formula & symmetry & functional & result & measured \\
\hline
Ti₂GeC & R3̄m & r2SCAN & energy above the convex hull 74 meV atom⁻¹; cohesion energy 6.03 eV per atom; electronic density of states at the Fermi level N(E_F) 0.54 per eV per atom; band-structure Sommerfeld coefficient γ_band 5.12 mJ/(mol K²); crystal density 5.58 g/cc & Ti2GeC (P63/mmc): Sommerfeld coefficient 4.8 mJ/(mol K²) (at low temperatures, from the heat capacity), density 5.68 g/cm³ (theoretical density from lattice parameters) \\
HfTi₂O & Cmmm & r2SCAN & energy above the convex hull 0.0 meV atom⁻¹; cohesion energy 6.20 eV per atom; electronic density of states at the Fermi level N(E_F) 0.48 per eV per atom; band-structure Sommerfeld coefficient γ_band 4.56 mJ/(mol K²); crystal density 8.31 g/cc; ΔE_f with SOC -1.554 eV per atom & - \\
TbCu₂In & Fm3̄m & r2SCAN & energy above the convex hull 29 meV atom⁻¹; electronic density of states at the Fermi level N(E_F) 0.32 per eV per atom; band-structure Sommerfeld coefficient γ_band 3.04 mJ/(mol K²); crystal density 9.29 g/cc & - \\
Li₂PuN₂ & P3̄m1 & r2SCAN & energy above the convex hull 0.0 meV atom⁻¹; cohesion energy 4.26 eV per atom; electronic density of states at the Fermi level N(E_F) 0.15 per eV per atom; band-structure Sommerfeld coefficient γ_band 1.80 mJ/(mol K²); crystal density 8.20 g/cc; ΔE_f with SOC -1.095 eV per atom & - \\
Co₃Al₃Si₄ & Im3̄m & r2SCAN & energy above the convex hull 41 meV atom⁻¹; cohesion energy 4.71 eV per atom; electronic density of states at the Fermi level N(E_F) 0.27 per eV per atom; band-structure Sommerfeld coefficient γ_band 6.3 mJ/(mol K²); crystal density 4.73 g/cc & - \\
bilayer manganite Sr₂LaMn₂O₇ & - & r2SCAN+U & energy above the convex hull 0.0 meV atom⁻¹; electronic density of states at the Fermi level N(E_F) 0.07 per eV per atom; band-structure Sommerfeld coefficient γ_band 1.9 mJ/(mol K²); crystal density 5.92 g/cc & - \\
MgGa₂ & P6₃/mmc & r2SCAN & energy above the convex hull 0.0 meV atom⁻¹; cohesion energy 2.61 eV per atom; electronic density of states at the Fermi level N(E_F) 0.23 per eV per atom; band-structure Sommerfeld coefficient γ_band 1.65 mJ/(mol K²); crystal density 4.94 g/cc & - \\
Ta3Ru4Cu & Pmmm & r2SCAN & energy above the convex hull 7 meV atom⁻¹; cohesion energy 6.97 eV per atom; electronic density of states at the Fermi level N(E_F) 0.27 per eV per atom; band-structure Sommerfeld coefficient γ_band 5.12 mJ/(mol K²); crystal density 13.98 g/cc; ΔE_f with SOC -0.362 eV per atom & - \\
YAgAu₂ & Pmmn & r2SCAN & energy above the convex hull 39 meV atom⁻¹; cohesion energy 4.11 eV per atom; electronic density of states at the Fermi level N(E_F) 0.40 per eV per atom; band-structure Sommerfeld coefficient γ_band 3.76 mJ/(mol K²); crystal density 12.26 g/cc; ΔE_f with SOC -0.652 eV per atom & - \\
Ca₅Pd₂Au₂ & Cmce & r2SCAN & energy above the convex hull 25 meV atom⁻¹; cohesion energy 3.53 eV per atom; electronic density of states at the Fermi level N(E_F) 0.54 per eV per atom; band-structure Sommerfeld coefficient γ_band 11.43 mJ/(mol K²); crystal density 5.85 g/cc; ΔE_f with SOC -0.703 eV per atom & - \\
Ba₂SrCu & Cmcm & r2SCAN+rVV10 & energy above the convex hull 85 meV atom⁻¹; cohesion energy 2.58 eV per atom; electronic density of states at the Fermi level N(E_F) 0.93 per eV per atom; band-structure Sommerfeld coefficient γ_band 8.76 mJ/(mol K²); crystal density 4.00 g/cc & - \\
NbRuTe4 & Pmn21 & r2SCAN+rVV10 & energy above the convex hull 39 meV atom⁻¹; cohesion energy 4.35 eV per atom; electronic density of states at the Fermi level N(E_F) 0.47 per eV per atom; band-structure Sommerfeld coefficient γ_band 6.66 mJ/(mol K²); crystal density 7.53 g/cc; ΔE_f with SOC -0.439 eV per atom & - \\
HfTi₄Nb₂ & R3̄m & r2SCAN & energy above the convex hull 81 meV atom⁻¹; cohesion energy 5.35 eV per atom; electronic density of states at the Fermi level N(E_F) 1.13 per eV per atom; band-structure Sommerfeld coefficient γ_band 18.62 mJ/(mol K²); crystal density 7.17 g/cc; ΔE_f with SOC 0.071 eV per atom & - \\
HfMn₄Sn & F4̄3m & r2SCAN & energy above the convex hull 61 meV atom⁻¹; cohesion energy 3.84 eV per atom; electronic density of states at the Fermi level N(E_F) 0.68 per eV per atom; band-structure Sommerfeld coefficient γ_band 9.60 mJ/(mol K²); crystal density 9.05 g/cc; ΔE_f with SOC -0.085 eV per atom & - \\
AuInGa & P4/nmm & r2SCAN & energy above the convex hull 16 meV atom⁻¹; cohesion energy 3.14 eV per atom; electronic density of states at the Fermi level N(E_F) 0.30 per eV per atom; band-structure Sommerfeld coefficient γ_band 2.10 mJ/(mol K²); crystal density 9.92 g/cc; ΔE_f with SOC -0.274 eV per atom & - \\
MgHfRh₂ & P4/mmm & r2SCAN & energy above the convex hull 21 meV atom⁻¹; cohesion energy 5.62 eV per atom; electronic density of states at the Fermi level N(E_F) 0.12 per eV per atom; band-structure Sommerfeld coefficient γ_band 1.12 mJ/(mol K²); crystal density 10.71 g/cc; ΔE_f with SOC -0.888 eV per atom & - \\
SrMgZn & P4/nmm & r2SCAN & energy above the convex hull 3 meV atom⁻¹; cohesion energy 1.83 eV per atom; electronic density of states at the Fermi level N(E_F) 0.62 per eV per atom; band-structure Sommerfeld coefficient γ_band 4.38 mJ/(mol K²); crystal density 3.50 g/cc & - \\
SrAu₃Ga₄ & P4/mmm & r2SCAN & energy above the convex hull 2 meV atom⁻¹; cohesion energy 3.41 eV per atom; electronic density of states at the Fermi level N(E_F) 0.34 per eV per atom; band-structure Sommerfeld coefficient γ_band 6.40 mJ/(mol K²); crystal density 9.62 g/cc; ΔE_f with SOC -0.504 eV per atom & - \\
Y₂Rh₃ZnGa₄ & P4̄m2 & r2SCAN & energy above the convex hull 78 meV atom⁻¹; cohesion energy 4.49 eV per atom; electronic density of states at the Fermi level N(E_F) 0.56 per eV per atom; band-structure Sommerfeld coefficient γ_band 13.2 mJ/(mol K²); crystal density 7.79 g/cc & - \\
SrAu₄Sn & F4̄3m & r2SCAN & energy above the convex hull 92 meV atom⁻¹; cohesion energy 3.53 eV per atom; electronic density of states at the Fermi level N(E_F) 0.20 per eV per atom; band-structure Sommerfeld coefficient γ_band 2.88 mJ/(mol K²); crystal density 12.81 g/cc; ΔE_f with SOC -0.401 eV per atom & - \\
Zr₃CoSn₂ & Pnma & r2SCAN & energy above the convex hull 99 meV atom⁻¹; cohesion energy 5.17 eV per atom; electronic density of states at the Fermi level N(E_F) 0.57 per eV per atom; band-structure Sommerfeld coefficient γ_band 8.10 mJ/(mol K²); crystal density 7.54 g/cc; ΔE_f with SOC -0.457 eV per atom & - \\
ScRuAl & Pnma & r2SCAN & energy above the convex hull 58 meV atom⁻¹; cohesion energy 5.27 eV per atom; electronic density of states at the Fermi level N(E_F) 0.58 per eV per atom; band-structure Sommerfeld coefficient γ_band 4.08 mJ/(mol K²); crystal density 5.69 g/cc & - \\
LaY₃Pd₁₂ & P4/mmm & r2SCAN & energy above the convex hull 1 meV atom⁻¹; cohesion energy 4.96 eV per atom; electronic density of states at the Fermi level N(E_F) 0.27 per eV per atom; band-structure Sommerfeld coefficient γ_band 10.1 mJ/(mol K²); crystal density 9.98 g/cc & - \\
Zr₅Si₂Sb₂ & Cmce & r2SCAN & energy above the convex hull 0.0 meV atom⁻¹; cohesion energy 5.69 eV per atom; electronic density of states at the Fermi level N(E_F) 0.48 per eV per atom; band-structure Sommerfeld coefficient γ_band 10.08 mJ/(mol K²); crystal density 6.67 g/cc; ΔE_f with SOC -0.929 eV per atom & - \\
LaFe₅As₃ & Cmcm & r2SCAN & energy above the convex hull 60 meV atom⁻¹; cohesion energy 4.39 eV per atom; electronic density of states at the Fermi level N(E_F) 0.45 per eV per atom; band-structure Sommerfeld coefficient γ_band 9.63 mJ/(mol K²); crystal density 7.37 g/cc & - \\
Zr₇Ir₂Te₂ & Imm2 & r2SCAN & energy above the convex hull 35 meV atom⁻¹; cohesion energy 6.12 eV per atom; electronic density of states at the Fermi level N(E_F) 0.88 per eV per atom; band-structure Sommerfeld coefficient γ_band 22.9 mJ/(mol K²); crystal density 8.69 g/cc; ΔE_f with SOC -0.786 eV per atom & - \\
Nb₆MoPt & Pm3̄ & r2SCAN & energy above the convex hull 42 meV atom⁻¹; cohesion energy 6.48 eV per atom; electronic density of states at the Fermi level N(E_F) 1.00 per eV per atom; band-structure Sommerfeld coefficient γ_band 18.88 mJ/(mol K²); crystal density 10.08 g/cc; ΔE_f with SOC -0.247 eV per atom & - \\
Sc₁₂PdIn₃ & P4/mmm & r2SCAN & energy above the convex hull 73 meV atom⁻¹; cohesion energy 4.07 eV per atom; electronic density of states at the Fermi level N(E_F) 0.80 per eV per atom; band-structure Sommerfeld coefficient γ_band 30.1 mJ/(mol K²); crystal density 4.57 g/cc & - \\
ZrTi2S & Pnma & r2SCAN & energy above the convex hull 24 meV atom⁻¹; cohesion energy 5.45 eV per atom; electronic density of states at the Fermi level N(E_F) 0.52 per eV per atom; band-structure Sommerfeld coefficient γ_band 4.88 mJ/(mol K²); crystal density 5.55 g/cc & - \\
La₄PTeS₂ & P2/m & r2SCAN+rVV10 & energy above the convex hull 43 meV atom⁻¹; cohesion energy 5.79 eV per atom; electronic density of states at the Fermi level N(E_F) 0.44 per eV per atom; band-structure Sommerfeld coefficient γ_band 8.24 mJ/(mol K²); crystal density 5.79 g/cc; ΔE_f with SOC -2.147 eV per atom & - \\
Zr4Cu2S & C2/m & r2SCAN & energy above the convex hull 35 meV atom⁻¹; cohesion energy 5.39 eV per atom; electronic density of states at the Fermi level N(E_F) 0.81 per eV per atom; band-structure Sommerfeld coefficient γ_band 13.30 mJ/(mol K²); crystal density 6.59 g/cc & - \\
ThIr₃B₂ & P6/mmm & r2SCAN & energy above the convex hull 23 meV atom⁻¹; cohesion energy 7.36 eV per atom; electronic density of states at the Fermi level N(E_F) 0.31 per eV per atom; band-structure Sommerfeld coefficient γ_band 4.32 mJ/(mol K²); crystal density 16.49 g/cc; ΔE_f with SOC -0.732 eV per atom & - \\